[r2SCAN] BaSbF7 [P-1, triclinic]: elastic stiffness constant C45 = 0.2 GPa, elastic stiffness constant C46 = 0.6 GPa, elastic stiffness constant C56 = 2.6 GPa
[r2SCAN] BeZn2GeP2Se2 [P-4m2, tetragonal]: density = 4.51 g/cc, decomposition energy (negative if stable) = 33 meV/atom, cohesive energy = 3.37 eV atom⁻¹
[r²SCAN+rVV10] (131) PbSe surface [Cmcm, orthorhombic], PbSe-terminated, with PbSe beneath: specific surface energy = 0.40 J/m²
[r²SCAN with HSE06 band edges] wurtzite ZnSe, Cu_{Zn}, in the growth limit that most favours this defect (remark: further charges may be stable): formation energy with the Fermi level at midgap = 0.13 eV
[LDA] Cd4HgSe5 [I-4m2, tetragonal]: calculated E_gap = 0.00 eV
[PET-OMat-S (machine-learned potential)] InGa2BP4 [R3m, rhombohedral]: lowest zone-center optical phonon frequency (negative if imaginary) = 49.28 cm-1
[r²SCAN+rVV10] amorphous Si55Y36Ca9 oxynitride with 53% N (remark: a learned potential made the glass; this method failed its lab check; its conductivities tend to be low): kAF (T = 100 K) = 0.389 W m⁻¹ K⁻¹, kAF (T = 150 K) = 0.544 W m⁻¹ K⁻¹, kAF (T = 200 K) = 0.654 W m⁻¹ K⁻¹, kAF (T = 250 K) = 0.734 W m⁻¹ K⁻¹, kAF (T = 400 K) = 0.872 W m⁻¹ K⁻¹, kAF (T = 500 K) = 0.919 W m⁻¹ K⁻¹
[r²SCAN+rVV10] KSn3Cl7 [C2/m, monoclinic]: energy spacing of the two uppermost valence bands = 0.18 eV
[r2SCAN] Pd6Ag2Sn [C2/m] (remark: elastically unstable): elastic stiffness constant C46 = 41.5 GPa
[r²SCAN+U] MgMnSiO4 olivine, calculated at 300 K: κph ∥ a = 3.5 W m⁻¹ K⁻¹, κL along b = 7.1 W m⁻¹ K⁻¹, phonon thermal conductivity parallel to c = 7.4 W m⁻¹ K⁻¹
[r2SCAN] Ti3RhGa2 [P4/mmm, tetragonal]: elastic stiffness constant C11 = 242 GPa, elastic stiffness constant C12 = 85.5 GPa, elastic stiffness constant C13 = 104 GPa, elastic stiffness constant C33 = 205 GPa, elastic stiffness constant C44 = 82.0 GPa, elastic stiffness constant C66 = 60.2 GPa
[evGW0@r²SCAN] cinnabar (HgS), +1.5% uniaxial strain parallel to [0001]: calculated E_gap = 2.51 eV [measured: unstrained HgS (cinnabar (alpha), P3121): band gap 2.1 eV (direct)]
[r2SCAN] MgSiAsP [Cc, monoclinic]: Pugh's ratio B/G = 2.07, longitudinal speed of sound = 6.31 km/s, sound velocity vT (shear mode) = 3.42 km/s, vm = 3.82 km/s, T_Debye = 405 K, glass limit of κ_lat = 0.93 W m⁻¹ K⁻¹
[r2SCAN] TaCo2Sb2 [P-3m1, trigonal]: cell volume per atom = 21.1 Å³/atom
[r2SCAN] Li2PdO2 [Immm, orthorhombic], calculated at 600 K: κph ∥ a = 16 W m⁻¹ K⁻¹, κL along b = 5.7 W m⁻¹ K⁻¹, phonon thermal conductivity parallel to c = 6.8 W m⁻¹ K⁻¹
[r²SCAN+rVV10] Ho2InTe [Cmcm, orthorhombic]: shear modulus G = 39 GPa, tensile modulus = 98 GPa
[r2SCAN] BaTi(AsO4)2 [P-3, trigonal]: shear modulus G = 33.1 GPa, tensile modulus = 79.6 GPa, Poisson's ratio σ = 0.20, density = 4.45 g/cc, B = 44.5 GPa, universal elastic anisotropy index = 0.54
[r2SCAN] Gd3Mg2Au3Al [Amm2, orthorhombic]: absolute local spin moment on Gd including SOC = 7.15 Bohr magnetons
[LDA] Ga5Sb2AsSe3 [Pmm2, orthorhombic]: calculated E_gap = 0.19 eV
[PBE+D3] rock salt ScN: unit-cell parameter a = 4.471 Å [measured: a = 4.44 Å (diffraction)]
[r2SCAN] AlGe3V8O16 [P-4m2, tetragonal], v_{O}⁰, oxygen chemical potential at its upper limit: defect formation enthalpy ΔHf = 4.06 eV
[r2SCAN] Rb3K2NpO6 [C2/m, monoclinic]: average Bader volume per Rb atom = 25.9 Å3, average Bader volume per K atom = 19.4 Å3, average Bader volume per Np atom = 13.4 Å3, average Bader volume per O atom = 16.7 Å3
[r²SCAN+rVV10] C14H14CoN2O4 [P-1]: cell volume per atom = 9.4 Å³/atom
[r2SCAN] YTa(AsO4)2(SO4) [Cc, monoclinic]: cell volume per atom = 16.4 Å³/atom
[HSE06 with spin–orbit coupling] Th2N2Te [I4/mmm], holes: maximum power factor divided by relaxation time at 300 K = 7.2 ×10¹⁰ W/(m K² s), maximum power factor divided by relaxation time at 600 K = 23 ×10¹⁰ W/(m K² s), maximum power factor divided by relaxation time at 900 K = 43 ×10¹⁰ W/(m K² s)
[r2SCAN] SrRhAg2F8 [I-4m2, tetragonal], under 2 GPa: unit-cell parameter a = 5.459 Å, lattice constant c = 10.73 Å, density = 5.799 g/cc, average nearest-neighbor distance ⟨dNN⟩ = 2.197 Å, smallest first-neighbour distance of strontium = 2.450 Å, longest Sr bond length in the first coordination shell = 2.450 Å
[r²SCAN+rVV10] In3Al3SiS8 [P222]: cell volume per atom = 23.4 Å³/atom
[r2SCAN] Mg4Co7As6 [Im-3m, cubic]: principal EFG component Vzz at the Mg site = 2.53 ×10²¹ V/m², electric field gradient asymmetry η at the magnesium nucleus = 0.02, size of the Mg NMR quadrupolar coupling CQ = 12.2 MHz, highest pure quadrupole resonance frequency of magnesium = 3.66 MHz, principal EFG component Vzz at the As site = 1.40 ×10²¹ V/m², electric field gradient asymmetry η at the arsenic nucleus = 0.85
[r²SCAN+rVV10] CuSe2Br [P21/c, monoclinic]: electron occupation of the 3d subshell per copper atom = 9.7, DOS-weighted average of E − E_VBM over occupied Cu 3d states = -1.60 eV, electron occupation of the 4p subshell per selenium atom = 4.1, electron occupation of the 4p subshell per bromine atom = 5.6, DOS-weighted average of E − E_VBM over occupied Br 4p states = -2.75 eV
[r2SCAN] CaPtInSn [C2/m]: Ca 3d projected DOS at the Fermi level (states/eV per Ca atom) = 0.27, Pt 5d projected DOS at the Fermi level (states/eV per Pt atom) = 0.15, In 5s projected DOS at the Fermi level (states/eV per In atom) = 0.038, In 5p projected DOS at the Fermi level (states/eV per In atom) = 0.24, Sn 5s projected DOS at the Fermi level (states/eV per Sn atom) = 0.043, Sn 5p projected DOS at the Fermi level (states/eV per Sn atom) = 0.31
[r2SCAN] BaCaMg2 [P4/mmm, tetragonal]: shear modulus G = 12.5 GPa, tensile modulus = 31.2 GPa, Poisson's ratio σ = 0.25, density = 2.58 g/cc, B = 20.4 GPa, universal elastic anisotropy index = 2.0
[HSE06] K3Pm2TbS6 [C2/m, monoclinic] (remark: 4f levels left out): calculated E_gap = 3.15 eV